Simulation summary

Within r²SCAN+rVV10 with HSE06 band edges, a F-for-Se substitution in Mg2P2Se6 [R-3] (in the growth that favours it most) is found to have a formation energy in the +1 charge state with the Fermi level at the valence band maximum of 1.07 eV, a formation energy in the 0 charge state with the Fermi level at the valence band maximum of 1.61 eV and a formation energy in the -1 charge state with the Fermi level at the valence band maximum of 2.51 eV. Within HSE06, a N-for-O substitution in Sr6YRhB6O18 [R-3] (site 18f at 0.04 0.16 0.39) is found to have a (0/-) charge transition level above the VBM of 2.35 eV and a (0/-) charge transition level below the CBM of 2.05 eV. ordered Ge0.3Si0.7 [R3m] was studied in GFN1-xTB (tight binding), where its lowest ω_opt(Γ) (< 0 if imaginary) equals 51.82 1/cm. Within HSE06, BaSiF6 [R-3m] is found to have a theoretical bandgap of 9.85 eV. In3MgLa3 [C2/m] was studied in r2SCAN, where its In 5p orbital occupancy per atom equals 2.5 and its centroid of the occupied In 5p PDOS (E_F = 0) equals -1.32 eV. MgSrBaSb2 [Cmc2_1] was studied in r²SCAN+rVV10 and r²SCAN, where its centre wavenumber of the strongest Raman band equals 88 1/cm, its percentage of the total Raman spectral area in the strongest line equals 11, its scattering efficiency per unit path length and solid angle of the strongest Raman peak equals 500 ×10⁻⁹ per cm per sr, its sum of the scattering efficiencies of all Raman lines equals 4700 ×10⁻⁹ per cm per sr and its Tr(ε_∞)/3 equals 8.68. Within r2SCAN, AlAgLi [P3m1] is found to have an Ag 4d orbital occupancy per atom of 9.8, a centroid of the occupied Ag 4d PDOS (E_F = 0) of -5.81 eV, an Al 3p orbital occupancy per atom of 2.7 and a centroid of the occupied Al 3p PDOS (E_F = 0) of -3.15 eV. Within r²SCAN+U+rVV10, ScMnAgBr6 [P-31c] is found to have a mean atoms-in-molecules (AIM) charge on Ag of 0.58 e, a mean atoms-in-molecules (AIM) charge on Mn of 1.36 e, a mean atoms-in-molecules (AIM) charge on Sc of 1.92 e and a mean atoms-in-molecules (AIM) charge on Br of -0.64 e. Within r2SCAN, CaNb2Rh3 [P4/mmm] is found to have an electric field gradient V_zz at Ca of -4.35 ×10²¹ V/m², an EFG asymmetry (Ca) of 0.00, an unsigned quadrupole coupling constant (QCC) of Ca of 4.29 MHz, a highest nuclear quadrupole resonance frequency of calcium of 0.919 MHz, an electric field gradient V_zz at Nb of 2.01 ×10²¹ V/m² and an EFG asymmetry (Nb) of 0.00. Within r²SCAN+rVV10 with HSE06 band edges, antisite Mg on the Ge sublattice in MgCu2GeTe4 [I-42m] (remark: further charges may be stable) is found to have a number of unpaired spins in charge state -1 of 1 and a number of unpaired spins in charge state -2 of 0.00. Within r2SCAN, MnRh5Cu2 [I4/mmm] is found to have a theoretical bandgap of 0.00 eV. Within PBEsol, Mg2BaSi2O7 [C2/c] is found to have a volume per atom of 13.1 Å^3/atom. Experimentally, Mg2BaSi2O7 (C2/c) has a volume of 13.19 Å³/atom (diffraction). Within r²SCAN+rVV10, ReB2(10−10) covered by CoAl(110) is found to have an ideal work of separation of 4.34 J/m², a W_ad (capped at 2γ_metal) of 4.34 J/m², a contact angle θ of 51 ° and an equilibrium interface separation d_eq of 1.85 Å. ZnCoSnF6 [P312] was studied in r²SCAN+U, where its E(VB) − E(VB−1) in the spin channel of the valence-band maximum equals 0.15 eV. Within r²SCAN+rVV10, BaCaS2 [R-3m] is found to have a maximum phonon wavenumber of 311 1/cm, a highest longitudinal-optic mode frequency at the Brillouin zone centre of 311 1/cm, a first moment of the normalized phonon density of states of 165 1/cm, a Debye temperature from the mean phonon frequency of 316 K, a max. phononic bandgap width of 0 1/cm and an E_ZPE of 30.6 meV/atom. Within r2SCAN, Pd12Y4P [Im-3m] is found to have a ħω_p of 2.97 eV, a Fermi-surface rms average of v_F of 5.49 ×10⁵ m/s and a figure of merit ρ_0λ of 32.4 ×10⁻¹⁶ Ω m². Within r2SCAN, Fe2Sc [Fd-3m] is found to have a real dielectric function ε_1(633 nm) of -3.7 and an imaginary permittivity ε″ at 633 nm of 28. Within r2SCAN, MgZrCo2 [P4/mmm] is found to have an electric field gradient V_zz at Mg of -0.24 ×10²¹ V/m², an EFG asymmetry (Mg) of 0.00, an unsigned quadrupole coupling constant (QCC) of Mg of 1.18 MHz, a highest nuclear quadrupole resonance frequency of magnesium of 0.353 MHz, an electric field gradient V_zz at Zr of 4.80 ×10²¹ V/m² and an EFG asymmetry (Zr) of 0.00. Within r²SCAN+rVV10, Pb3SbBr3 [P2_1/m] is found to have a vibrational Helmholtz energy A_vib at 50 K of 11 meV/atom, a vibrational Helmholtz energy A_vib at 100 K of 0.0 meV/atom, a vibrational Helmholtz energy A_vib at 200 K of -38 meV/atom, a vibrational Helmholtz energy A_vib at 298 K of -87 meV/atom, a vibrational Helmholtz energy A_vib at 600 K of -285 meV/atom and a vibrational Helmholtz energy A_vib at 1000 K of -607 meV/atom. Sr3As2O8 [R-3m] was studied in r²SCAN+rVV10, where its bulk elastic modulus equals 97 GPa. FeLa2CaO6 [C2/m] was studied in HSE06, where its theoretical bandgap equals 2.22 eV. Conduction-band electrons in ordered Hg0.5Zn0.5Se0.5S0.5 [R3m] was studied in HSE06 + SOC, where its S at carrier concentration 1e+18 cm⁻³ and T = 300 K equals -212 uV/K and its S at carrier concentration 1e+19 cm⁻³ and T = 300 K equals -71 uV/K. Within HSE06, LuTi2Ga4 [I4/mmm] is found to have an average DOS within approximately ±0.2 eV of the Fermi level of 0.460 states/eV per atom. Within HSE06, Ga2Ba6O [P2_1/c] is found to have a volume per atom of 39.4 Å^3/atom. Within r2SCAN, Sn2AuLa [Immm] is found to have a reflectance dip wavelength of 520 nm and a reflectivity at the bottom of the spectral dip of 52 %. N on Se's site in Mg2OSe [Pmmn] was studied in r²SCAN with HSE06 band edges (remark: further charges may be stable), where its PL band width W(300 K) for electron capture by the 0 state equals 0.57 eV. MgK4Br6 [R-3c] was studied in r²SCAN+rVV10 shifted to the HSE06 gap, where its static refractive index n(0) equals 1.69, its electronic dielectric constant equals 2.85, its index of refraction at 589 nm equals 1.71, its Δn (long-wavelength limit) equals 0.004, its birefringence at a wavelength of 589 nm equals 0.004 and its Abbe number (ν_d) equals 37. Within LDA+SOC, FrAsN2 [Fd-3m] is found to have a lowest ω_opt(Γ) (< 0 if imaginary) of -201.2 1/cm. ZnScLa4 [P4/mmm] was studied in r2SCAN, where its DOS at E_F equals 1.03 per eV per atom. Within r²SCAN shifted to the HSE06 gap + SOC, K3NpO6H2 [Pccn] is found to have a photon energy hν at the 1 per micron onset of direct absorption of 3.71 eV, a theoretical absorption threshold measured from the band-gap energy of 0.46 eV, a photon energy hν at the 10 per micron onset of direct absorption of 4.70 eV, a direct optical absorption coefficient α at λ = 589 nm of 0.00 per μm and a theoretical maximum power conversion efficiency of a 0.5 μm thick solar cell from direct absorption of 1.1 %. NpPbLi2Cl8 [P-1] was studied in r²SCAN+rVV10, where its hole effective mass at 4 degrees from the crystallographic c direction equals 1.1 mₑ, its hole effective mass at 21° from [1−10] equals 5.0 mₑ and its hole effective mass at 17° from [110] equals 21 mₑ. ScNaRb2Br6 [Fm-3m] was studied in r²SCAN+rVV10, where its volume per atom equals 32.2 Å^3/atom.